{"compound": "Na3PtIn", "space_group": "P-6m2", "method": "r2SCAN", "B0 [GPa]": 28}
{"compound": "Ti6O9(BO3)N(10-10) surface", "space_group": "P-6", "method": "r2SCAN", "remark": "may be polar", "surface energy σ [J m-2]": 1.35}
{"compound": "TiRuAl2", "space_group": "F-43m", "system": "(001) in-plane biaxial strain of +2.4%", "method": "PBEsol", "strain energy Es [meV atom⁻¹]": 4.764, "half-trace of the in-plane stress tensor (compression negative) [GPa]": 2.460}
{"compound": "ordered AlSb0.25As0.75", "space_group": "P2_1", "method": "PBEsol", "remark": "doubtful: the gap is so narrow that the bands may be crossed or inverted", "calculated minimum direct energy gap [eV]": 0.093}
{"compound": "VW2Te2Se4", "space_group": "P3m1", "method": "HSE06", "calculated direct band gap [eV]": 0.76}
{"compound": "CsSnICl2", "space_group": "P21/m", "method": "HSE06", "calculated direct band gap [eV]": 2.97, "calculated E_gap with SO coupling [eV]": 2.84, "calculated minimum direct band gap with spin-orbit coupling [eV]": 2.84}
{"compound": "Ti2CrNi9", "space_group": "P4/mmm", "method": "r2SCAN with spin–orbit coupling", "spin magnetisation [T]": 0.21}
{"compound": "Ti4FeAl2O", "space_group": "P-3m1", "method": "r2SCAN", "single-crystal elastic constant C11 [GPa]": 211, "single-crystal elastic constant C12 [GPa]": 89.1, "single-crystal elastic constant C13 [GPa]": 93.8, "single-crystal elastic constant C33 [GPa]": 243, "single-crystal elastic constant C44 [GPa]": 55.8, "single-crystal elastic constant C14 [GPa]": -14.1}
{"compound": "BaYbF4", "space_group": "I4_1/amd", "method": "r2SCAN, quasi-harmonic to first order", "r2SCAN-calculated average linear thermal expansivity at room temperature [ppm/K]": 20.3, "r2SCAN Grüneisen parameter γ at room temperature": 1.89, "r2SCAN thermal pressure coefficient at room temperature [MPa/K]": 4.30}
{"compound": "BaGa2O(BO3)2", "space_group": "R32", "method": "r2SCAN", "minimum B–O interatomic distance [angstrom]": 1.37, "minimum Ga–O interatomic distance [angstrom]": 1.74, "minimum Ba–O interatomic distance [angstrom]": 2.70}
{"compound": "CaLaCu2Si2Ge2", "space_group": "Cm", "system": "2 + 2 superlattice", "method": "r2SCAN", "electronic density of states near the Fermi level (within about 0.4 eV) [states/eV per atom]": 0.305}
{"compound": "AgAlO2", "space_group": "P63/mmc", "measured": "AgAlO2 (orthorhombic β, Pna21): band gap = 2.95 eV", "method": "HSE06", "calculated electronic band gap [eV]": 2.84}
{"compound": "Ca2HfO4(111) surface", "space_group": "Pbam", "system": "2 O termination above CaO, from the bulk band edges", "method": "HSE06", "E_vac − E_VBM [eV]": 5.93}
{"compound": "Bi5Ir2O12", "space_group": "C2/m", "method": "r2SCAN+DMFT at 600 K", "remark": "with mostly assumed scattering", "paramagnetic-state electron thermal conductivity at 600 K from dynamical mean-field theory [W/(m·K)]": 2.9}
{"compound": "LiTlBaMg(PO4)2(SO4)", "space_group": "P-3", "method": "r2SCAN+rVV10", "B0 [GPa]": 73}
{"compound": "Ag4AuZn", "space_group": "Amm2", "method": "r2SCAN", "unscreened Drude plasma energy [eV]": 7.71, "minimum principal-axis bare plasma energy ħω_p,min [eV]": 7.16, "−Re(ε)/Im(ε) at a wavelength of 633 nm": 3.6, "solar absorptance at zero transmittance [%]": 14, "daylight transmission at 10 nm thickness [%]": 42, "hyperbolic window width [eV]": 0.00}
{"compound": "CrNi9Ge2", "space_group": "P4/mmm", "method": "r2SCAN with spin–orbit coupling", "spin magnetisation [T]": 0.17}
{"compound": "Ti2PdAg", "space_group": "Fm-3m", "method": "r2SCAN", "volume per atom [Å^3/atom]": 16.7}
{"compound": "K6SBr2Cl2", "space_group": "C2/m", "method": "HSE06", "calculated direct band gap [eV]": 2.84, "calculated E_gap with SO coupling [eV]": 2.84}
{"compound": "CaNiGa", "space_group": "Pnma", "method": "r2SCAN", "N(EF) [per eV per atom]": 0.52}
{"compound": "SmMoO4F", "space_group": "P2_1/c", "system": "calculated at 600 K", "method": "r2SCAN", "median free path ℓ of the phonons that carry heat [nm]": 8.6, "v_median of heat-carrying phonons [km s⁻¹]": 2.3, "median relaxation time of heat-carrying phonons [ps]": 2.9}
{"compound": "PbCu2GeS4", "space_group": "I-42m", "method": "r2SCAN", "volume per atom [Å^3/atom]": 21.0}
{"compound": "antiperovskite Na3OCl(100) deposited on cubic SrS(100)", "method": "r2SCAN+rVV10", "work per unit area to separate the interface into two free surfaces [J m-2]": 1.37, "minimum interfacial distance [angstrom]": 2.42, "interface dipole [eV]": -0.789}
{"compound": "high-temperature clinoenstatite (magnesium metasilicate)", "measured": "MgSiO3 (Pbca): volume = 10.42 Å³/atom (diffraction)", "method": "HSE06", "volume per atom [Å^3/atom]": 10.8}
{"compound": "VPt4S3Se7", "space_group": "P3m1", "method": "v2-sregTM", "magnetic moment [μB per atom]": 0.08}
{"compound": "Rb3TlNp2Se6", "space_group": "C2/m", "method": "r2SCAN+rVV10", "electron effective mass m* [m₀]": 14.00}
{"compound": "CaAuSb", "space_group": "P63mc", "system": "+2.4% biaxial strain in the (10-10) plane, other dimensions held", "method": "r2SCAN", "remark": "doubtful: the k-mesh, or the interpolation on it, may be too coarse", "electronic density of states near the Fermi level (within about 0.2 eV) [states/eV per atom]": 0.039}
{"compound": "Ba3H2As4O14", "space_group": "C2/c", "method": "r2SCAN", "Ba 5p orbital occupancy per atom": 5.9, "occupied Ba 5p band centre relative to the VBM [eV]": -9.72, "H 1s orbital occupancy per atom": 0.3, "occupied H 1s band centre relative to the VBM [eV]": -6.65, "As 4s orbital occupancy per atom": 0.5, "occupied As 4s band centre relative to the VBM [eV]": -8.05}
{"compound": "C11H11ClN2O3", "space_group": "P-1", "method": "r2SCAN+rVV10 shifted to the HSE06 gap", "RI (long-wavelength limit)": 1.76, "high-frequency dielectric constant": 3.11, "refractive index n (λ = 589 nm)": 1.81, "birefringence in the long-wavelength limit": 0.386, "birefringence Δn at 589 nm": 0.438, "constringence": 21}
{"compound": "MnFe2Co", "space_group": "I4/mmm", "method": "r2SCAN with spin–orbit coupling", "cobalt orbital moment m_orb for S ∥ c [μB]": 0.061, "orbital magnetic moment of cobalt with spins along the a axis [μB]": 0.058}
{"compound": "pyrochlore scandium disilicate", "method": "r2SCAN", "remark": "without LO-TO splitting", "highest Γ-point phonon frequency [cm^-1]": 879}
{"compound": "niobium disulfide (NbS2)", "space_group": "R-3m", "method": "r2SCAN+D3(BJ)", "lowest ω_opt(Γ) (< 0 if imaginary) [cm^-1]": 219.4}